## SrGe$_2$ (space group P6/mmm, #191)
MACE-MPA-0 (machine-learned potential) results
volume per atom: 26.7 Å³ per atom
experiment: SrGe2 (P-3m1): volume 25.11 Å³/atom (diffraction)